formula	space group	case	theory	result	experiment
NaCuZnTe2	I-4m2	-	r2SCAN+rVV10	frequency of the lowest-lying optical mode -6 cm^-1; highest Γ-point phonon frequency including LO–TO splitting 198 cm^-1	-
CdZn3S4	Cm	-	DFT (PBEsol)	V/N 20.6 Å³ per atom	-
CaMgCd4	F-43m	-	r2SCAN meta-GGA	width of the energy window where the principal components of Re ε differ in sign 0.00 eV; chroma √(a*² + b*²) 1; CIELAB lightness 93; CIE a* -1; yellowness (b*) 0.00; smallest eigenvalue of the plasma frequency tensor 5.80 eV	-
B3 BeTe	-	external pressure of 4 GPa	PBEsol+SOC	calculated energy gap 1.33 eV	BeTe (F-43m) at ambient pressure: band gap 2.8 eV
zinc-blende ZnTe	-	+0.5% (111) biaxial strain	DFT (PBEsol)	V/N 28.1 Å³ per atom	unstrained ZnTe (F-43m): volume 28.08 Å³/atom (diffraction)
ZB GaAs	-	-	LAK	V/N 23.9 Å³ per atom	volume 22.59 Å³/atom (diffraction)
Ca(O2)2	I4/mmm	-	r2SCAN meta-GGA	maximum magnetic moment on an individual atom 0.34 μB; saturation magnetization 0.36 T; magnitude of the spin polarization at the Fermi level 100 %; ferromagnetic stabilization energy relative to the lowest competing magnetic order 8 meV per magnetic atom	-
CuMgVO4	Cmcm	-	r2SCAN meta-GGA	mass density 4.39 g/cm3; energy relative to competing phases 17 meV/atom; E_coh per atom 5.37 eV per atom	-
B4C3	R-3m	-	PET-OMAD-S (machine-learned potential)	V/N 6.3 Å³ per atom	-
NaHg2	Fd-3m	-	DFT (PBEsol)	mass density 9.330 g/cm3; mean nearest-neighbour distance 3.160 Å; cell length a 8.453 Å; mean Hg-site bond distance (CN = 6) 2.988 Å	NaHg2 (modified AlB2 type, P6/mmm): density 9.96 g/cm³ (X-ray density from lattice parameters)
Li2ZnTiO4	I-4	-	r2SCAN meta-GGA	total (electronic + ionic) dielectric constant 7.5	-
B1 HfN	-	external pressure of 6 GPa	r2SCAN meta-GGA	calculated energy gap 0.00 eV	HfN (Fm-3m) at ambient pressure: band gap 0 eV (a metal, no gap)